Calculated properties

At the GGA-PBEsol level, Pt6Al (R-3) shows a volume of 14.9 Å³/atom.
According to BEEF-vdW, Fe2Co2Al7 (C2/m, #12) (remark: doubtful) has a volume of 13.3 Å³/atom.
According to HSE12, MgSc2Fe (P4/mmm) (+2% biaxial strain in the (001) plane) has a volume of 19.7 Å³/atom.
According to r²SCAN, VTl2F4 (I4/mmm, #139) ((110) biaxial strain, ε = -2%) has a volume of 16.8 Å³/atom.
According to r²SCAN, Ru4CuAl5 (P4/mmm) has a volume of 13.2 Å³/atom.
According to r2SCAN+rVV10, Li2MgAs2 (P4/mbm, #127) has a volume of 18.8 Å³/atom.
According to r2SCAN+rVV10, MgGe2B12 (Imma) has a volume of 9.6 Å³/atom.
At the r²SCAN level, Ba8Ag2In3 (Cmmm, #65) shows a volume of 44.8 Å³/atom.
At the r2SCAN+U level, CrVO3 (R3c, #161) shows a volume of 9.9 Å³/atom.
According to HSE, Sm2Ga2Te (R-3m, #166) has a volume of 25.4 Å³/atom.
According to r²SCAN, CaHfPt2 (Fm-3m, #225) has a volume of 19.0 Å³/atom.
At the r²SCAN level, Co2Ni3Pt3Al4 (Pm, #6) (under an applied pressure of 5 GPa) shows a volume of 12.5 Å³/atom.
According to r²SCAN, La3In2Ga3O12 (Ia-3d) has a volume of 13.6 Å³/atom.
At the GGA-PBEsol level, Si2CGe (Pmc21, #26) shows a volume of 15.0 Å³/atom.
According to r²SCAN, Ca3ScZr2As6 (C2/m, #12) has a volume of 23.2 Å³/atom.
At the GGA-PBEsol level, PbMg2CdZn2Se6 (Cm, #8) shows a volume of 25.8 Å³/atom.
At the HSEsol level, BaCu2 (P6/mmm, #191) shows a volume of 24.4 Å³/atom.
At the r2SCAN+rVV10 level, C34H22N4O8 (P-1, #2) shows a volume of 9.2 Å³/atom.
At the r²SCAN level, Ni14PtGe (Amm2, #38) shows a volume of 11.1 Å³/atom.
According to r2SCAN+rVV10, CsScTeSe (P63mc, #186) has a volume of 32.0 Å³/atom.
At the revTPSS level, α-BeH2 (Ibam) shows a volume of 7.8 Å³/atom. Measurements on it find a volume of 8.09 Å³/atom (diffraction).
At the r²SCAN level, CrMn2AlB4 (Pmmm, #47) shows a volume of 9.0 Å³/atom.
At the r2SCAN+U level, Rb2GaNpBr6 (P21/c, #14) shows a volume of 37.7 Å³/atom.
According to r²SCAN, Fe3GaSn2 (P6/mmm, #191) has a volume of 17.1 Å³/atom.
At the r²SCAN level, Hf2PdSb (P21/m, #11) shows a volume of 20.7 Å³/atom.
At the r2SCAN-L level, HfAu2Ga (P4/mmm, #123) shows a volume of 18.4 Å³/atom.
At the r²SCAN level, Cu10In7 (C2/m) shows a volume of 16.1 Å³/atom.
At the GGA-PBEsol level, ordered In0.5Ga0.5As (P3m1, #156) shows a volume of 25.4 Å³/atom.
At the r²SCAN level, BaCo2B2 (I4/mmm, #139) shows a volume of 14.9 Å³/atom.
At the r²SCAN level, Ba4SnGeO8 (Pm, #6) shows a volume of 18.7 Å³/atom.
At the SevenNet-0 (machine-learned potential) level, VPd2Cu (P4/mmm) shows a volume of 14.0 Å³/atom.
According to r2SCAN+U+rVV10, CsCdMnCl6 (C2, #5) has a volume of 31.4 Å³/atom.